Table 3. First ionization potential of some elements
Element	IE (eV)
samarium	5.64
carbon	11.26
astatine	9.32
xenon	12.13
manganese	7.43
mercury	10.44